Computed values

Crystal, Symmetry, Case, Theory, Remark, Result, lab value
Sr3Ca3Ag4, Amm2, -, DFT-r2SCAN, -, "plasma frequency 3.02 eV; √⟨v_F²⟩ 3.76 ×10⁵ m/s; ρ_0λ product 22.3 ×10⁻¹⁶ Ω m²; ω_p,min 2.89 eV; highest plasma frequency ω_p in any direction 3.17 eV; figure of merit ρλ along the optimal transport axis 21.6 ×10⁻¹⁶ Ω m²", -
tetragonal Rb₂TeO₂F₄, I4/m, -0.8% uniaxial deformation along [001], SevenNet-l3i5 (machine-learned potential), -, mean atomic volume 20.7 Å^3/atom, -
YbBeH4, C2/c, -, DFT-r2SCAN, -, small-sphere absorption in water over the 400–700 nm range 13 μm²/μm³; small-sphere absorption in water over the 700–1350 nm range 10 μm²/μm³, -
tetragonal MgZrRuAg, P4mm, -, rSCAN, -, mean atomic volume 17.9 Å^3/atom, -
tetragonal ordered Mg₀.₂Zn₀.₈S(312) slab, I-4, -, r2SCAN+rVV10, -, specific surface energy 0.70 J/m2, -
Sr2NiZn3Ga4, P-4m2, -, DFT-r2SCAN, -, product of resistivity and electron mean free path along the least favourable axis 28.0 ×10⁻¹⁶ Ω m², -
orthorhombic La₂Pd₂Pt, Immm, -, DFT-r2SCAN, -, electronic DOS at the Fermi energy 0.52 per eV per atom, -
rhombohedral ordered Zr₀.₇₅Ti₀.₂₅Al₂, R3m, -, DFT-r2SCAN, "metallic, and in good metals electrons carry most of the heat", B/G 1.17; P-wave velocity V_P 7.75 km s⁻¹; shear sound velocity 4.89 km s⁻¹; average acoustic velocity 5.39 km s⁻¹; Debye temperature θ_D 621 K; amorphous limit of the lattice thermal conductivity 1.5 W/(m·K), -
monoclinic Zn₄AsPN₆, Cm, "biaxial ε_∥ = -1%, (010) plane", DFT-r2SCAN, -, theoretical bandgap 2.59 eV, -
orthorhombic LiMnUSe₄, Imma, -, r2SCAN+rVV10, -, electronic DOS at the Fermi energy 0.29 per eV per atom, -
KCuRhBr6, C2, -, r2SCAN+U+rVV10, -, energy above the hull (EAH) 59 meV/atom; volumetric mass density 4.30 g/cm³, -
tetragonal ordered Sr₀.₅Ca₀.₅CuO₂, I4/mmm, -, DFT-r2SCAN, -, stiffness matrix element C11 344 GPa; stiffness matrix element C12 95.0 GPa; stiffness matrix element C13 42.7 GPa; stiffness matrix element C33 186 GPa; stiffness matrix element C44 49.4 GPa; stiffness matrix element C66 75.5 GPa, -
orthorhombic NaCdSb, Pnma, electrons as charge carriers, r2SCAN+SOC, "The undoped crystal's own electrons and holes change the coefficient by 10 μV/K or more up to 10¹⁹ per cm³ at 600 K and up to 10¹⁹ at 900 K, and the second set's often at heavier doping and lower temperature too. Those values hang on the gap, and on giving electrons and holes the same relaxation time. r2SCAN usually makes a gap too narrow. HSE06 gives these bands a gap of 0.43 eV", peak thermoelectric power factor per relaxation time at 600 K 26 ×10¹⁰ W/(m K² s); peak thermoelectric power factor per relaxation time at 900 K 55 ×10¹⁰ W/(m K² s), -
marcasite NaO₂, -, -, DFT-r2SCAN, without LO-TO splitting, highest phonon wavenumber at q = 0 (without LO–TO splitting) 1233 1/cm, highest zone-centre phonon = 1161 cm⁻¹ (Raman)
P-4m2 InGaSb₂ (001) [zincblende (100)] with a C2/m Ni₃Sn₄ (001) overlayer, -, -, r2SCAN+rVV10 with HSE06 band edges, this method failed a lab check: a barrier's change between two metals on one substrate, n-type SBH 0.13 eV; p-type SBH -0.02 eV, -
rhombohedral Be₂GaF₇(01-15) slab, R-3, -, DFT-r2SCAN, -, specific surface energy 0.64 J/m2, -